Calculated properties

[HSE06 hybrid DFT] γ-Bi2Sn2O7, -2% axial strain in the [110] direction: computed electronic band gap = 3.8 eV [expt.: unstrained Bi2Sn2O7 (phase not stated): optical gap 2.79 eV (powder, direct-transition Tauc plot, UV-vis diffuse reflectance)]
[DD-RSH-CAM with spin-orbit coupling] strontium aluminum oxide SrAl2O4 (#5): computed electronic band gap = 8.2 eV [expt.: SrAl2O4 (P21): band gap 6.5 eV]
[DD-PBE0] Ag2SbAlSe4 (I-4): computed electronic band gap = 1.6 eV
[DD-r2SCANH with spin-orbit coupling] RbBePO4 (Pna21): computed electronic band gap = 9.6 eV
[r2SCAN+U] La2NiGeO6 (#12): computed electronic band gap = 3.7 eV
[r2SCAN meta-GGA] Ru-Rh compound Ru4Rh5 (#139): computed electronic band gap = 0.0 eV
[HSE06 hybrid DFT] ruthenium aluminum silicide RuAlSi (#2): computed electronic band gap = 0.0 eV
[HSE06 hybrid DFT] indium gallium phosphide In4GaP5 (#82): computed electronic band gap = 1.6 eV [expt.: Ga0.2In0.8P (alloy, F-43m): band gap 1.54 eV (single crystal, 300 K, direct, absorption)]
[HSE06 hybrid DFT] NiMn0.75Rh0.25F6 (#148), randomly mixed alloy: computed electronic band gap = 2.2 eV
[HSE06 hybrid DFT] Ti3InN (Pm-3m), +2.4% biaxial strain in the (111) plane, other dimensions held: computed electronic band gap = 0.0 eV
[MGGAC] Al3P2As (#44): computed electronic band gap = 2.3 eV
[HSE06 hybrid DFT] CsNa7S20 (Pm): computed electronic band gap = 2.8 eV